First-principles data

Compound & Symmetry & System & measured & Theory & Remark & Result \\
\hline
A15 trivanadium silicide & - & - & Young's modulus 213 GPa (ultrasonic), C11 233.6 GPa (single crystal, 77 K, ultrasonic), C12 151 GPa (single crystal, 77 K, ultrasonic), C44 80.99 GPa (A15, single crystal, 298 K) & PBEsol & - & DOS within ~0.2 eV of E$_{F}$ 1.489 states/eV per atom; G$_{H}$ 41.97 GPa; modulus of elasticity (Hill average) 118.0 GPa; c$_{11}$ 247.2 GPa; c$_{12}$ 189.6 GPa; c$_{44}$ 54.07 GPa \\
IrIn2 & Fddd & (010) surface, 5.0 Å film & - & PBEsol & doubtful: it includes the strain energy of another functional's geometry & E$_{surf}$ 1.2 J/m2 \\
cubic LiMgPdCd & F$\bar{4}$3m, no. 216 & - & - & PBEsol & - & c$_{44}$ 52.87 GPa; ν$_{H}$ 0.340 \\
monoclinic SnSSe & C2/m, no. 12 & sheet, 1L & - & PET-MAD-S 1.6+D3(BJ) (machine-learned potential) & - & energy of cleavage 0.3 J/m2 \\
cubic ReAl$_{4}$ & Im$\bar{3}$m, no. 229 & - & - & PBEsol with the coupling to phonons & - & Sommerfeld coefficient 9.93 mJ/(mol K²) \\
rhombohedral Sc$_{2}$CuZn$_{3}$ & R$\bar{3}$m, no. 166 & - & - & r2SCAN & - & volume 16 Å^3/atom \\
Bi2GeTe4 & R-3m & - & formation enthalpy -149.8 kJ/mol (298 K, EMF) & r2SCAN+rVV10 & - & formation energy per atom -0.2 eV/atom \\
Mg3AlN3 & R3m & - & Mg3AlN3 (hexagonal): density 2.8 g/cm³ & r2SCANh & - & calculated lowest direct bandgap 3.29 eV; density ρ 2.87 g cm⁻³; energy relative to competing phases 72 meV per atom \\
cubic GdScIr$_{4}$ & F$\bar{4}$3m, no. 216 & - & - & r2SCAN & - & density ρ 15.49 g cm⁻³; atomization energy per atom 6.89 eV/atom; density of states at the Fermi level 0.50 per eV per atom \\
Li2CeF6 & P-31m & - & - & r2SCAN+rVV10 & - & density ρ 4.22 g cm⁻³; energy relative to competing phases 7 meV per atom; atomization energy per atom 5.09 eV/atom \\
hexagonal rubidium hexafluoroplumbate & P6$_{3}$mc, no. 186 & - & - & HSE06 & - & calculated lowest direct bandgap 5.64 eV; calculated SOC-corrected band gap 5.62 eV \\
tetragonal gold monoiodide & P4$_{2}$/ncm, no. 138 & biaxially strained by +3% in the (001) plane & - & PBE0 & - & calculated lowest direct bandgap 3.294 eV \\